DFT results

RbLi2Br3 (Immm) was studied in r²SCAN+rVV10, where its energy above the ground-state hull equals 6 meV atom⁻¹, its cohesive energy equals 3.24 eV per atom and its crystal density equals 3.49 g/cm³.
Mg2V3O8 (C2/m) (+3% (001) biaxial strain, out-of-plane dimension fixed) was studied in WC, where its maximum atom-resolved spin moment equals 0.793 μB.
PbFe2I8 (C2/m) was studied in HSE06, where its theoretical minimum vertical gap between the valence and conduction bands equals 2.07 eV and its theoretical band gap with SOC equals 1.88 eV.
Ti4Rh3 (R-3) was studied in r2SCAN, where its worst-axis ρ_0λ equals 17.9 ×10⁻¹⁶ Ω m².
Within r2SCAN, the (1 1 0) facet of Zn4(O2)(SeO4)3 (I-4) is found to have a surface energy per unit area of 0.32 J m-2.
Within r²SCAN+rVV10, Ga3HfBr7 (Cm) is found to have an energy above the ground-state hull of 80 meV atom⁻¹, a cohesive energy of 3.35 eV per atom, a crystal density of 4.63 g/cm³ and a ΔH_f (incl. SOC) of -0.973 eV per atom.
HBO2 (C2) was studied in r2SCAN, where its formation energy equals -1.96 eV per atom. Experiment gives HBO2 (III, orthorhombic (α), Pnma) a formation enthalpy of -188.7 kcal/mol (298 K, solution calorimetry).
Within MACE-MPA-0 (machine-learned potential), Mn2Ni5Si (Pbam) is found to have a frequency of the lowest Γ-point optical mode (negative values denote imaginary frequencies) of 73.87 cm⁻¹.
Within HSE06, kotulskite (palladium monotelluride) (-0.5% biaxial strain parallel to (0001)) (remark: without LO-TO splitting) is found to have a highest phonon wavenumber at q = 0 (without LO–TO splitting) of 177 cm⁻¹.
Within r²SCAN+rVV10, C12H13ClN2O (Pmn21) is found to have an energy above the ground-state hull of 173 meV atom⁻¹, a cohesive energy of 4.89 eV per atom and a crystal density of 1.37 g/cm³.
Nb2Pd9Sb (P4/mmm) was studied in r2SCAN, where its CIELAB lightness L* equals 82, its CIE a* equals 1, its CIELAB yellow-blue coordinate b* equals 3 and its chroma C* equals 3.
Dy2O3 (Pnma) was studied in r2SCAN, where its crystal density equals 9.76 g/cm³ and its energy above the convex hull of competing phases equals 86 meV atom⁻¹. As measured, Dy2O3 (Ia-3) has a density of 8.16 g/cm³.
Within r2SCAN, FeOs2Be3 (P63/mmc) is found to have an average Bader volume per Fe atom of 14.8 Å³, an average Bader volume per Os atom of 19.6 Å³ and an average Bader volume per Be atom of 1.9 Å³.
Within PBEsol, L12 FePt3 (Pm-3m) (+1.6% biaxial strain in the (001) plane) (remark: not the ground state) is found to have a magnetization M of 1.08 Bohr magnetons per atom. As measured, unstrained Fe0.25Pt0.75 (alloy, Fm-3m) has a saturation moment per atom of 0.94 μB (4.2 K, magnetization).
Within r2SCAN, a substitutional Sb impurity complexed with a substitutional Ga impurity in germanium-I is found to have a minimum energy found with respect to the nearest pair for charge 0 and defect–defect distance 4.01 Å of 0.18 eV, a minimum energy found with respect to the nearest pair for charge 0 and defect–defect distance 4.71 Å of 0.22 eV and a minimum energy found with respect to the nearest pair for charge 0 and defect–defect distance 5.68 Å of 0.25 eV.
Within r²SCAN+rVV10, monolayer MoTeS stacked on monolayer PtTeS is found to have a binding energy E_b of 16.89 meV/Å², an interlayer distance of 3.217 angstrom and an interface dipole of -0.123 eV.